chalcopyrite AgAlSe$_2$ in I$\bar{4}$2d, #122 (+1% uniaxial strain parallel to [100]) was studied in hybrid DFT (HSE06), where its theoretical minimum direct band gap equals 2.314 eV. When unstrained AgAlSe2 (I-42d) is measured, the band gap is 2.7 eV (powder, diffuse reflectance). Zr2Hf2S7Se in Cm (at 2 GPa) was studied in DFT-PBEsol (remark: doubtful: the gap is so narrow that the bands may be crossed or inverted), where its theoretical minimum direct band gap equals 0.112 eV. Within hybrid DFT (HSE06), gallium aluminum antimonide (Ga$_2$Al$_5$Sb$_7$) in R3m, #160 (+2% equibiaxial strain in (0001), other strain components zero) is found to have a theoretical minimum direct band gap of 0.940 eV. CaC$_2$-III was studied in DFT (r2SCAN), where its theoretical minimum direct band gap equals 3.114 eV. An isolated sheet of Ge1 Se3 Sn1 in P2$_1$/c, #14 (2-layer) was studied in hybrid DFT (HSE06), where its theoretical minimum direct band gap equals 1.667 eV. sodium zinc oxide (Na$_2$ZnO$_2$) in R$\bar{3}$m, #166 was studied in hybrid DFT (HSE06), where its theoretical minimum direct band gap equals 0.783 eV. Within hybrid DFT (HSE06), ZnIn4P4Se in R3m (+0.8% biaxial strain in the (0001) plane) is found to have a theoretical minimum direct band gap of 1.372 eV, a strain energy of 1.240 meV atom⁻¹ and a mean in-plane normal stress in the tension-positive convention of 1.124 GPa. Al1 As4 Ga5 P2 in Pmm2, #25 was studied in HSE06@PBE, where its theoretical minimum direct band gap equals 1.916 eV.